{"compound": "Ga4Yb3Ge6", "space_group": "C2/m", "measured": "volume 21.07 Å³/atom (diffraction)", "method": "r²SCAN", "volume per atom [Å3/atom]": 21}
{"compound": "ZnMnIn2O6", "space_group": "R3", "method": "HSE", "computed energy gap [eV]": 3.3}
{"compound": "Ag2AsPS4", "space_group": "P1", "method": "r2SCAN+rVV10", "bulk-to-shear modulus ratio": 2.33, "longitudinal wave speed c_L [km s⁻¹]": 3.08, "transverse sound velocity [km s⁻¹]": 1.61, "average elastic wave velocity v_m [km s⁻¹]": 1.80, "Debye temp. [K]": 189, "lower limit of lattice thermal conductivity [W/(m K)]": 0.44}
{"compound": "Sc6MgZnO2", "space_group": "Fm-3m", "system": "+1.6% biaxial strain in the (110) plane", "method": "rev-vdW-DF2", "D(E) averaged from about 0.2 eV below to about 0.2 eV above E_F [states/eV per atom]": 0.497}
{"compound": "Ag3La2Ba", "space_group": "P4/mmm", "method": "r²SCAN", "unscreened Drude ħω_p [eV]": 4.09, "unscreened plasma energy (minimum over polarisation directions) [eV]": 3.22, "lowest plasmon excitation energy [eV]": 9.93, "−ε_1/ε_2 at 633 nm": 0.07, "solar absorptance α_s (opaque) [%]": 44, "visible light transmission (VLT) through a 10 nm film [%]": 42}
{"compound": "stannite HgCu2SiTe4", "system": "substitutional Mo on the Si site (MoSi), sublattice concentration 1/5", "method": "HSE", "ΔE_sub [eV]": 1.3}
{"compound": "In3PdIr2Y3", "space_group": "P-62m", "system": "193Ir Mössbauer parameters", "method": "r²SCAN", "chemical isomer shift of Ir relative to iridium metal [mm/s]": 1.23}
{"compound": "Cu2Mg", "space_group": "Fd-3m", "measured": "formation enthalpy -33.55 kJ/mol (298 K)", "method": "r²SCAN", "ΔE_f [eV atom⁻¹]": -0.1}
{"compound": "Ti2HfSi2", "space_group": "P4/mbm", "method": "r²SCAN", "real part of the dielectric function at 633 nm": 3.5, "ε_2 at 633 nm": 20}
{"compound": "rocksalt RbF", "measured": "volume 22.43 Å³/atom (diffraction)", "method": "r2SCAN+D4", "volume per atom [Å3/atom]": 22}
{"compound": "molybdenum(110)/tantalum carbide (001)", "method": "r2SCAN+rVV10", "work of interfacial separation per unit area [J/m^2]": 3.80, "work of adhesion W_ad (at most 2γ_metal) [J/m^2]": 3.80, "Young contact angle θ_Y [degrees]": 82.6, "interface distance d_int [Å]": 1.64}
{"compound": "CaSr2Te3", "space_group": "Immm", "method": "r2SCAN+rVV10", "compression modulus [GPa]": 38}
{"compound": "Sc2CF2", "space_group": "P-3m1", "system": "interstitial H atom (H_i), in the growth environment that most promotes this defect", "method": "r2SCAN+rVV10 with HSE06 band edges", "remark": "further charges may be stable", "formation energy with the Fermi level at midgap [eV]": 0.94}
{"compound": "USr2Rb2S6", "space_group": "C2/m", "method": "r2SCAN+rVV10 shifted to the HSE06 gap", "n(0)": 2.09, "high-frequency dielectric constant": 4.36, "real refractive index (589 nm)": 2.24, "zero-frequency electronic birefringence Δn(0)": 0.094, "birefringence at 589 nm": 0.139, "direct absorption onset at α = 1 μm⁻¹ [eV]": 2.83}
{"compound": "Pd2LaRbH6", "space_group": "C2/c", "method": "r2SCAN shifted to the HSE06 gap", "n(0)": 2.55, "high-frequency dielectric constant": 6.48, "real refractive index (589 nm)": 2.99, "zero-frequency electronic birefringence Δn(0)": 0.469, "birefringence at 589 nm": 1.676, "direct absorption onset at α = 1 μm⁻¹ [eV]": 1.51}
{"compound": "ReAg2Cl7", "space_group": "C2/c", "method": "r2SCAN+rVV10", "volume per atom [Å3/atom]": 26}
{"compound": "glassy Al0.71Si0.24Y0.05O1.62", "method": "r²SCAN", "remark": "a learned potential made the glass", "form. energy [eV atom⁻¹]": -3.093}
{"compound": "Zr2HfCa3N6", "space_group": "C2/m", "system": "Zr vacancy (VZr)", "method": "r2SCAN with HSE06 band edges", "remark": "further charges may be stable", "unpaired electron count at charge +2": 0.00, "unpaired electron count at charge -3": 1, "unpaired electron count at charge -4": 0.00}
{"compound": "spinel Ni2GeO4", "system": "neutral O vacancy (VO), O-rich regime", "method": "r2SCAN+U", "ΔM_tot [μB]": 0.0}
{"compound": "AlRh2Si", "space_group": "Cmcm", "method": "r²SCAN", "unscreened Drude ħω_p [eV]": 4.94, "unscreened plasma energy (minimum over polarisation directions) [eV]": 3.69, "lowest plasmon excitation energy [eV]": 21.89, "solar absorptance α_s (opaque) [%]": 48, "visible light transmission (VLT) through a 10 nm film [%]": 34, "width of the energy range where the principal components of Re ε differ in sign [eV]": 0.00}
{"compound": "Zr5TaRu4", "space_group": "P4/mmm", "method": "r²SCAN", "interband part of Im ε(ω) at a photon energy of 0.5 eV": 52, "interband part of Im ε(ω) at a photon energy of 0.75 eV": 44, "interband part of Im ε(ω) at a photon energy of 1 eV": 34, "interband part of Im ε(ω) at a photon energy of 1.25 eV": 34, "interband part of Im ε(ω) at a photon energy of 1.5 eV": 27, "interband part of Im ε(ω) at a photon energy of 2 eV": 23}
{"compound": "Bi2Mg4AsPO12", "space_group": "Amm2", "system": "at p = 1.5 GPa", "method": "r²SCAN", "lattice parameter a [Å]": 5.325, "b [Å]": 7.818, "lattice parameter c [Å]": 11.99, "density ρ [g/cm^3]": 5.410, "nearest-neighbor distance averaged over all atoms [Å]": 1.817, "maximum first-shell bond length around arsenic [Å]": 1.688}
{"compound": "GaInZnTeS3", "space_group": "P1", "system": "hole-type charge carriers", "method": "r2SCAN + spin-orbit coupling", "maximum power factor divided by relaxation time at 300 K [×10¹⁰ W/(m K² s)]": 16, "maximum power factor divided by relaxation time at 600 K [×10¹⁰ W/(m K² s)]": 33, "maximum power factor divided by relaxation time at 900 K [×10¹⁰ W/(m K² s)]": 41}
{"compound": "Ir2Sc6O", "space_group": "P2_1/c", "method": "r²SCAN", "electron count per formula unit in the interstitial region": 0.53}